crystal & space group & system & expt. & theory & remark & result \\
\hline
cupric sulfide & F-43m & - & CuS (P63/mmc): density 4.6 g/cm³ (288 to 298 K), cohesive energy 668 kJ/mol (heats of formation) & r2SCAN meta-GGA & - & density 4.61 g/cm³; cohesive energy 3.70 eV/atom; states at Fermi level 0.824 per eV per atom \\
ZrRhAs & Pnma & - & - & r2SCAN meta-GGA & - & density 9.02 g/cm³; cohesive energy 5.83 eV/atom; states at Fermi level 0.07 per eV per atom \\
copper zinc silicon sulfide & Pc & - & Cu2ZnSiS4 (Pmn21): volume 18.26 Å³/atom (296 K, diffraction) & r2SCAN meta-GGA & - & volume 17.9 Å³ per atom \\
ordered CuS0.5Te0.5 & P4mm & free-standing 2D crystal, thickness of 4 layers & - & PBE+D3(BJ) & - & cleavage energy 0.87 J/m² \\
Cs12Zr6AsF33 & P1 & - & - & r2SCAN meta-GGA & - & formation energy -3.54 eV per atom \\
Tl3YBr6 & P21/c & - & - & r²SCAN+rVV10 & - & density 5.69 g/cm³; energy above competing phases 26 meV/atom; cohesive energy 3.46 eV/atom \\
TiVO4 & Cmmm & - & - & HSE06 hybrid DFT & - & calculated least direct gap 2.36 eV; density 4.52 g/cm³ \\
β-zirconium nitride chloride & - & - & - & r²SCAN+D3 & - & calculated excess of a free layer's least direct gap over its band gap 0.26 eV; depth of a free layer's highest filled level below the vacuum's 6.94 eV; step in the vacuum level across a free layer 0.00 eV; calculated excess of a free layer's band gap over the crystal's 0.14 eV; net moment of a free layer 0 μB per nm² \\
barium nitride hydride & R-3m & - & - & r2SCAN meta-GGA & - & electronic permittivity 6.38 \\
Ba2AuAl & P21/m & - & - & r2SCAN meta-GGA & - & formation energy -0.50 eV per atom \\
SiCH2Br2 & Ama2 & - & - & DD-RSH-CAM with spin-orbit coupling & - & calculated band gap 7.05 eV \\
calcite (calcium carbonate) & - & at 10 gigapascals & - & DFT (PBE) & doubtful & electron effective mass 1.87 electron masses \\
CeGdNi4 & F-43m & - & - & r2SCAN meta-GGA & - & calculated band gap 0.00 eV \\
HgUO4 & R-3m & temperature: 600, doping: 20 & - & r2SCAN meta-GGA & - & ratio of the best axis's power factor to that of a mix of grains, with holes 1.21 \\
rutile SnO2 & P42/mnm & - & - & DFT-LDA & - & hole mass (harmonic mean over directions) 1.375 m_e \\
hexagonal ZrP & P63/mmc & - & - & DFT (PBEsol) & - & rise of pressure for each kelvin at fixed volume and 300 K by PBEsol 3.04 MPa/K; absolute value of the change of pressure for each kelvin at fixed volume and 300 K by PBEsol 3.04 MPa/K \\
bismuth telluride iodide & Pnma & - & - & r²SCAN with spin-orbit coupling & - & spin splitting at the valence edge in r2SCAN 0.000 meV; Rashba coefficient of the valence edge in r2SCAN 0.00 eV Å; spin splitting at the conduction edge in r2SCAN 0.000 meV; Rashba coefficient of the conduction edge in r2SCAN 0.00 eV Å; valley splitting of the valence edge in r2SCAN 0.000 meV \\
K2Na2Zn3F10 & I4/mmm & - & - & r2SCAN meta-GGA & - & volume 13.2 Å³ per atom \\
MnCl2F & C2/c & - & - & r²SCAN+U+rVV10 & - & spin polarisation of a current along its best direction 0.0 %; largest altermagnetic splitting 0.00 eV; mean altermagnetic splitting 0.000 eV; lead of the best altermagnetic order over the best other -82.2 meV per magnetic atom \\
NaVF3 & R3c & - & - & r2SCAN meta-GGA & - & largest atomic moment 2.25 μB; magnetisation 0.00 T; lead of parallel spins over the best other order -6 meV per magnetic atom \\
HgCd2O3 & C2/m & - & - & r2SCAN meta-GGA & - & density 9.22 g/cm³; energy above competing phases 29 meV/atom; cohesive energy 2.81 eV/atom \\
Zr4CN3 & Pm-3m & - & - & PET-OMAD-S (machine-learned potential) & - & transverse speed of sound in a polycrystal 4.418 km/s; elastic Debye temperature 637.4 K \\
KNbB2O6 & Cc & - & - & r²SCAN, of the electrons alone, at long wavelengths & - & birefringence 0.096; refractive index 1.799 \\
ordered Ga0.5Al0.5P & P-4m2 & - & - & DFT (PBEsol) & - & volume 20.3 Å³ per atom \\
orthorhombic tridymite (silicon dioxide) & C222_1 & - & volume 15.08 Å³/atom (diffraction) & DFT (PBE) & - & volume 15.7 Å³ per atom \\
ordered In0.4Ga0.6Sb & Imm2 & (1 0 0)-oriented surface, 6.7 Å thin film & - & MACE-MPA-0 (machine-learned potential) & - & surface energy 0.40 J/m² \\
Rb2NaVO4 & P2_1/m & - & - & r2SCAN meta-GGA & - & density 3.65 g/cm³; energy above competing phases -26 meV/atom; cohesive energy 4.70 eV/atom \\
Li2RuP2 & P4/mbm & - & - & r2SCAN meta-GGA & - & density 4.25 g/cm³; energy above competing phases 47 meV/atom; cohesive energy 3.96 eV/atom; states at Fermi level 0.20 per eV per atom \\
SrAl2Si2 & I4/mmm & - & - & r2SCAN meta-GGA & - & volume 21.3 Å³ per atom \\
beta-GaO(OH) & Pmn21 & - & GaO(OH) (Pnma): volume 8.19 Å³/atom (diffraction) & r2SCAN meta-GGA & - & volume 7.8 Å³ per atom \\
Li2CdAl2Te5 & C2 & - & - & HSEsol & - & volume 30.0 Å³ per atom \\
ordered AlSe0.5S0.5 & R3m & free-standing 2D crystal, thickness of 2 layers & - & MACE-MPA-0+D3(BJ) (machine-learned potential) & - & cleavage energy 0.16 J/m² \\